Calculated properties

## La5CSe4 (space group #79)
HSE06 hybrid DFT results
electronic density of states near the Fermi level (within about 0.2 eV): 0.410 states/eV per atom

## Zr6GeSb2 (space group #189)
HSE06 hybrid DFT results
electronic density of states near the Fermi level (within about 0.2 eV): 0.270 states/eV per atom

## AgCu3In (space group P-1)
DFT (PBEsol) results
electronic density of states near the Fermi level (within about 0.2 eV): 0.283 states/eV per atom
polycrystalline shear modulus in the Voigt-Reuss-Hill approximation: 34.46 GPa
Young's modulus E in the Hill approximation: 94.26 GPa
ν_VRH: 0.368
longitudinal sound speed in the polycrystalline material: 4.171 km s⁻¹
transverse sound velocity vt of the polycrystalline aggregate: 1.908 km s⁻¹

## Nb5Au3 (space group P4/mmm)
DFT (PBEsol) results
electronic density of states near the Fermi level (within about 0.2 eV): 0.730 states/eV per atom
elastic stiffness coefficient c11: 281.5 GPa
elastic stiffness coefficient c12: 131.0 GPa
elastic stiffness coefficient c13: 166.0 GPa
elastic stiffness coefficient c33: 295.4 GPa
elastic stiffness coefficient c44: 86.97 GPa

## U2Cu2In (space group #127)
HSE06 hybrid DFT results
remark: not the ground state
electronic density of states near the Fermi level (within about 0.2 eV): 0.377 states/eV per atom
spin polarization near EF: 43.92 %
largest single-site spin moment (m_max): 2.536 μB

## TaNbCo5Ni (space group #123)
HSE06 hybrid DFT results
electronic density of states near the Fermi level (within about 0.2 eV): 0.427 states/eV per atom

## TiFeO3 (space group #38)
r2SCAN meta-GGA results
remark: doubtful: the run may have ended in a false, metastable or unconverged electronic or spin state
electronic density of states near the Fermi level (within about 0.2 eV): 0.369 states/eV per atom
spin polarization near EF: -98.04 %

## W (space group Im-3m), +2.25% uniaxial strain along [110], other dimensions held
DFT (PBEsol) results
electronic density of states near the Fermi level (within about 0.2 eV): 0.471 states/eV per atom
average vF: 8.016 10⁵ m/s
Drude plasma energy ħω_p averaged over directions: 7.577 eV
ρ0λ averaged over transport directions: 8.200 10⁻¹⁶ Ω m²
strain energy Es: 12.22 meV/atom
axial stress under uniaxial loading (tensile positive): 10.76 GPa
experimental value: W (Im-3m): product of resistivity and mean free path = 10.1 10⁻¹⁶ Ω m² (film, by Fuchs' model, Fuchs-Sondheimer fit of resistivity against thickness); unstrained W (Im-3m): plasma energy = 6.2 eV (295 K, Drude fit)

## EuMnCoP2 (space group #119)
DFT (PBEsol) results
electronic density of states near the Fermi level (within about 0.2 eV): 0.836 states/eV per atom
spin polarization near EF: 43.65 %
largest single-site spin moment (m_max): 6.647 μB

## TaAlB (space group #63)
r2SCAN+SOC results
electronic density of states near the Fermi level (within about 0.2 eV): 0.314 states/eV per atom

## SrRh2Sn2 (space group I4/mmm), on the lattice of SrAg2Sn2
DFT (PBEsol) results
electronic density of states near the Fermi level (within about 0.2 eV): 0.733 states/eV per atom
Drude plasma energy ħω_p averaged over directions: 3.585 eV
intraband plasma energy for polarisation parallel to the basal plane: 3.463 eV
Drude plasma energy ħω_p along the c axis: 3.818 eV
ρ0λ averaged over transport directions: 16.32 10⁻¹⁶ Ω m²
basal-plane ρλ: 14.66 10⁻¹⁶ Ω m²

## Hf3NbN4 (space group Pmmm)
BLYP results
electronic density of states near the Fermi level (within about 0.2 eV): 0.349 states/eV per atom